Formula; Space group; Case; Functional; Remark; Result; measured
LaSiSb; Cmcm; -; r²SCAN; -; E_f -0.83 eV per atom; -
Mg0.233Zn0.767SiAs2; I-42d; chemically disordered alloy; r²SCAN; -; E_f -0.31 eV per atom; -
MoZrN; P4/nmm; -; r²SCAN; -; bulk modulus B 261 GPa; -
MnHf2; Fd-3m; -; r²SCAN; -; "root-mean-square displacement of Hf along one axis at 298 K 0.072 Å; root-mean-square displacement of Mn along one axis at 298 K 0.077 Å"; -
Y4SrS5; C2/m; -; r²SCAN; metallic, and in good metals electrons carry most of the heat; "ratio of bulk modulus to shear modulus 1.71; longitudinal sound velocity vL 5.78 km/s; shear sound velocity 3.32 km/s; Debye sound velocity vD 3.68 km/s; T_Debye 391 K; lower limit of lattice thermal conductivity 0.88 W/(m·K)"; -
Ti2BiO6; P-1; -; r2SCAN+rVV10; -; mean atomic volume 12.2 Å3/atom; -
ScCeSe3; Cmcm; -; HSE; -; calculated band-gap energy 0.79 eV; -
HgP2; P43212; substitutional O on the P site, Wyckoff position 8b at (0.02, 0.02, 0.63); r2SCAN with HSE06 band edges; -; "ZPL energy for hole capture by the 0 charge state 0.93 eV; relaxation energy E_rel (hole capture, initial charge 0) 0.42 eV; mean phonon energy Eph for capture of a hole by the 0 charge state 16 meV; lower bound to the Huang-Rhys S factor for hole capture at a centre in charge state 0 26.6; classical barrier for nonradiative hole capture in charge state 0 0.16 eV; luminescence band maximum for radiative capture of a hole by the defect with charge 0 0.51 eV"; -
cubic GaPu3; -; -; r²SCAN; -; "⟨q_Bader⟩(Pu) 0.42 e; ⟨q_Bader⟩(Ga) -1.27 e"; -
Pd2TaMg; P4/mmm; -; r²SCAN; -; "bare plasma frequency ωpl 5.78 eV; RMS Fermi velocity 6.53 ×10⁵ m/s; ρλ 10.1 ×10⁻¹⁶ Ω m²; minimum plasma frequency 5.64 eV; ħω_p (max) 5.85 eV; ρλ along the most favorable axis 9.31 ×10⁻¹⁶ Ω m²"; -
Fe5P4O16; P-1; -; r2SCAN+U; -; "shear modulus G 43.6 GPa; modulus of elasticity in tension 111 GPa; Poisson ratio (ν) 0.27; calculated density 3.59 g/cm³; bulk modulus B 73.0 GPa; universal elastic anisotropy index 0.68"; -
Al2MgSiSb4; I-4; H in an interstitial position; r2SCAN+rVV10, against HSE06's band edges; -; "donor energy level below the bottom of the conduction band 0.50 eV; acceptor level position above Ev 0.49 eV; deepest defect energy level (above the VBM or below the CBM, whichever is closer) 0.49 eV; formation energy of H_i⁺ at the VBM 1.15 eV"; -
ScIn; P4/mmm; -; WC; -; "DOS within ~0.2 eV of EF 1.015 states/eV per atom; mean carrier speed at the Fermi energy 2.893 10⁵ m/s"; -
Hf2WSe2Te4; P3m1; -; GGA-PBEsol; -; calculated band-gap energy 0.00 eV; -
C20H10F8O4; P-1; -; SevenNet-l3i5+D3(BJ) (machine-learned potential); -; mean atomic volume 10.3 Å3/atom; volume = 11.25 Å³/atom (203 K, diffraction)
InTlRb2Br4; P2/m; -; HISS+SOC; -; calculated Eg^dir 3.679 eV; -
W2VTi; Immm; -; r²SCAN; -; mean atomic volume 15.4 Å3/atom; -
Ag2Fr3F9; P-3m1; -; r²SCAN; -; "energy above the convex hull 25 meV per atom; calculated density 6.20 g/cm³; energy of formation including the spin-orbit interaction -2.012 eV per atom"; -
C14H30CuN8O2S2; P-1; -; r2SCAN+rVV10; -; "average volume of copper atoms by Bader partitioning 10.5 Å³; average volume of carbon atoms by Bader partitioning 7.8 Å³; average volume of oxygen atoms by Bader partitioning 16.1 Å³; average volume of nitrogen atoms by Bader partitioning 13.3 Å³; average volume of hydrogen atoms by Bader partitioning 5.6 Å³; average volume of sulfur atoms by Bader partitioning 27.6 Å³"; -
Y6TeO12; R-3; temp. 300 K; r²SCAN; -; "lattice contribution to the thermal conductivity parallel to a 5.8 W/(m·K); κL,b 5.8 W/(m·K); lattice thermal conductivity along [001] 7.6 W/(m·K)"; -
FeW2V5; I4/mmm; -; r²SCAN; -; calculated density 10.3 g/cm³; -
Mn2SBr2; I-4m2; -; r2SCAN+rVV10; -; "calculated density 3.80 g/cm³; cohesive energy (E_coh) 3.72 eV per atom"; -
Sn2Rh2Sr; I4/mmm; (100) face, 8.8 Å thick film; HSE; -; calculated band-gap energy 0.00 eV; -
Rh6BaSb4; P-6m2; -; r²SCAN; -; "interband ε2 at 0.5 eV 40; interband ε2 at 0.75 eV 24; interband ε2 at 1 eV 25; interband ε2 at 1.25 eV 25; interband ε2 at 1.5 eV 25; interband ε2 at 2 eV 22"; -